{"formula": "B1 BrNa", "xc": "PBEsol", "calculated min. direct gap [eV]": 4.059, "observed": "band gap = 7.5 eV (NaCl structure, approximate value)"}
{"formula": "GeHfO4", "sg": "Cmmm, No. 65", "xc": "HSE06@PBE", "calculated min. direct gap [eV]": 3.223}
{"formula": "ordered W0.25Mo0.75Te2", "sg": "P-6m2, No. 187", "case": "under uniaxial strain of +3% in the [0001] direction", "xc": "HSE06@PBE", "calculated min. direct gap [eV]": 1.513}
{"formula": "cubic BN", "case": "under biaxial strain of -3% in the (110) plane, other dimensions fixed", "xc": "HSE06@PBE", "calculated min. direct gap [eV]": 10.47, "observed": "BN (hexagonal layered, P63/mmc): smallest direct gap = 6.36 eV (film, 300 K, photocurrent excitation spectroscopy)"}
{"formula": "AlBN2", "sg": "Pm, No. 6", "case": "+5.4% shear deformation between [010] and [100]", "xc": "GW (G0W0 from PBE)", "calculated min. direct gap [eV]": 4.580}
{"formula": "antifluorite Na2S", "sg": "Fm-3m", "xc": "PBEsol", "calculated min. direct gap [eV]": 2.417}
{"formula": "rutile-type O2Si", "xc": "GW (G0W0 from PBE)", "calculated min. direct gap [eV]": 7.938, "observed": "optical gap = 8.75 eV (single crystal, 290 K, optical absorption threshold)"}
{"formula": "perovskite KZnF3", "sg": "Pm-3m", "xc": "HSE06@PBE", "calculated min. direct gap [eV]": 7.902}
{"formula": "Bi2O2Se", "sg": "I4/mmm, No. 139", "case": "(001) plane strained biaxially by +1.5%", "xc": "HSE06@PBE", "calculated min. direct gap [eV]": 2.042}
{"formula": "ordered Cd0.5Zn0.5Se", "sg": "R3m, No. 160", "xc": "LDA", "calculated min. direct gap [eV]": 0.582, "observed": "Cd0.5Zn0.5Se (alloy, F-43m): band gap = 2.1 eV (experimental value quoted from Adachi's 2009 compilation)"}
{"formula": "diamond cubic Si", "sg": "Fd-3m", "case": "at 1.5 GPa", "xc": "r²SCAN", "calculated min. direct gap [eV]": 2.727, "observed": "Si (Fd-3m) at ambient pressure: smallest direct gap = 3.4 eV (300 K)"}
{"formula": "ScGaAl2N4", "sg": "P4mm", "xc": "LDA", "calculated min. direct gap [eV]": 0.615}
{"formula": "cubic KO3Ta", "case": "under biaxial strain of -3.6% in the (001) plane, other dimensions fixed", "xc": "r²SCAN", "calculated min. direct gap [eV]": 3.316, "observed": "unstrained KO3Ta (Pm-3m): smallest direct gap = 4.35 eV (single crystal, spectroscopic ellipsometry)"}
{"formula": "ScGaN2", "sg": "P3m1", "case": "on the lattice of ScInN2", "xc": "GW (G0W0 from PBE)", "calculated min. direct gap [eV]": 1.968}
{"formula": "F2Sr", "sg": "Fm-3m, No. 225", "case": "in the HgF2 lattice", "xc": "optB88-vdW", "calculated min. direct gap [eV]": 7.404}
{"formula": "Be2CaP2", "sg": "P-3m1, No. 164", "xc": "r²SCAN", "calculated min. direct gap [eV]": 1.762}